First-principles data

compound, symmetry, case, method, remark, result, experimental value
tetragonal Mo1 O5 V1, "P4/n, No. 85", -, r2SCAN+rVV10, -, volume 12.7 Å³ per atom, volume = 13.30 Å³/atom (diffraction)
tetragonal Bi1 Ca4 O1 P1, "I4mm, No. 107", -, r2SCAN, -, hole mass (in the ab plane) 0.31 m_e; hole mass (along c) 2.3 m_e, -
rhombohedral Cu2 Mg1 Se2, "R-3m, No. 166", positive charge carriers (holes), r2SCAN+SOC, "The undoped crystal's own electrons and holes change the coefficient by 10 μV/K or more up to 10¹⁸ per cm³ at 600 K and up to 10¹⁹ at 900 K, and the second set's often at heavier doping and lower temperature too. Those values, of which some even have their sign reversed, hang on the gap, and on giving electrons and holes the same relaxation time. r2SCAN usually makes a gap too narrow. HSE06 gives these bands a gap of 1.27 eV", Seebeck coefficient at 600 K (doping 1e+18 per cm³) 718 μV/K; Seebeck coefficient at 600 K (doping 1e+19 per cm³) 534 μV/K; Seebeck coefficient at 600 K (doping 1e+20 per cm³) 343 μV/K; Seebeck coefficient at 600 K (doping 1e+21 per cm³) 170 μV/K, -
SrPtTeO6, P312, -, r2SCAN, -, mean electron effective mass 2.55 electron masses, -
half-Heusler TiPtGe, "F-43m, No. 216", P = 6 GPa, PBEsol+DMFT, -, largest lasting moment of a d shell in the paramagnet 0.000 μB; largest instantaneous moment of a d shell 1.573 μB, -
hexagonal Ga2 La6 Ru1, "P-62m, No. 189", -, r2SCAN, -, absorption of a small sphere in water (400 to 700 nm) 14 μm²/μm³; absorption of a small sphere in water (700 to 1350 nm) 4.6 μm²/μm³, -
pyrochlore Lu2Sn2O7(1 1 0) slab, -, -, r2SCAN, -, surface energy 2.03 J/m², -
cubic Fe1 Hf1 Ru1 Si1, "F-43m, No. 216", -, r2SCAN shifted to the HSE06 gap, -, direct absorption at 589 nm 12 per μm; efficiency of an ideal solar cell 0.5 μm thick by direct absorption 29.5 %, -
rhombohedral Co1 Ni3 P8, "R-3, No. 148", -, r2SCAN, -, density 5.00 g/cm³; energy above competing phases 56 meV/atom; cohesive energy 4.23 eV/atom; states at Fermi level 0.29 per eV per atom, -
hexagonal Al2 As1 Ge1 K1, "P63mc, No. 186", -, HSE06, -, computed least direct gap 0.73 eV, -
Sm(SeO3)Cl, Pnma, "N on O's site, site 8d at 0.14 0.58 0.07", r2SCAN with HSE06 band edges, 4f levels left out, transition level above valence band (0/-1) 2.30 eV; transition level below conduction band (0/-1) 3.74 eV, -
triclinic Hf2 N2 O1, "P1, No. 1", "niobium incorporated on the hafnium sublattice, Wyckoff site 1a, x = 0.51, y = 0.0, z = 0.49", r2SCAN with HSE06 band edges, -, transition level above valence band (+1/0) 2.50 eV, -
Ca2MgAs2, Cmc21, interstitial As, r2SCAN+rVV10 with HSE06 band edges, further charges may be stable, transition level above valence band (+2/+1) 0.01 eV; transition level below conduction band (+2/+1) 1.88 eV; transition level above valence band (+1/-1) 0.75 eV; transition level below conduction band (+1/-1) 1.15 eV, -
orthorhombic Ca1 Co2 Pt1 Si2, "Imma, No. 74", -, r2SCAN, -, states at the Fermi level 0.17 per eV per atom, -
tetragonal Al4 Co2 Ni1 Ru1, "P4/mmm, No. 123", "palladium incorporated on the ruthenium sublattice, site fraction 1/4", optB88-vdW, doubtful: it includes the strain energy of another functional's geometry, substitution energy -0.24 eV, -
monoclinic Rh2 Sr5 Zn5, "C2/m, No. 12", -, r2SCAN, -, nearest neighbours (Rh–Zn) 2.48 Å; nearest neighbours (Zn–Zn) 3.02 Å; nearest neighbours (Sr–Rh) 3.17 Å; nearest neighbours (Sr–Zn) 3.18 Å, -
InGaSiF6, P3m1, -, r2SCAN, without LO-TO splitting, highest zone-center phonon frequency 699 cm⁻¹, -
orthorhombic Ba1 Ca1 Mg1 P1 Sb1, "Cmc21, No. 36", CB electrons, r2SCAN+SOC, "The undoped crystal's own electrons and holes change the coefficient by 10 μV/K or more up to 10¹⁸ per cm³ at 900 K, and the second set's often at heavier doping and lower temperature too. Those values hang on the gap, and on giving electrons and holes the same relaxation time. r2SCAN usually makes a gap too narrow. HSE06 gives these bands a gap of 1.19 eV", Seebeck coefficient at 300 K (doping 1e+18 per cm³) -405 μV/K; Seebeck coefficient at 300 K (doping 1e+19 per cm³) -214 μV/K; Seebeck coefficient at 300 K (doping 1e+20 per cm³) -71 μV/K; Seebeck coefficient at 300 K (doping 1e+21 per cm³) -19 μV/K, -
orthorhombic Na1 O6 V2 Y1, "Pmc21, No. 26", -, r2SCAN, -, formation energy -2.92 eV per atom, -
CsMoF7, Pa-3, -, r2SCAN, -, energy above hull 0.0 meV/atom; cohesive energy 4.24 eV/atom; density 4.03 g/cm³, -
CsTeSe3, P21/c, "Br on Se's site, site 4e at 0.35 0.01 0.71", HSE06, further charges may be stable, transition level above valence band (+1/-1) 0.43 eV; transition level below conduction band (+1/-1) 0.87 eV, -
SrCaCrNbO6, Pc, -, HSE06, -, sizes of the largest moments within atomic spheres (Cr) 2.42 μB, -
rhombohedral Bi2 Mg1 O6 Pb1, "R3, No. 146", -, HSE06, -, computed least direct gap 3.69 eV; computed band gap with spin-orbit coupling 3.32 eV; computed least direct gap with spin-orbit coupling 3.62 eV, -
monoclinic Ag2 In2 S5 Zn1, "Cm, No. 8", "zinc-site vacancy, in the growth limit that most favours this defect", r2SCAN with HSE06 band edges, further charges may be stable, formation energy with Fermi level at valence band top (charge -1) 1.49 eV; formation energy with Fermi level at valence band top (charge -2) 2.47 eV, -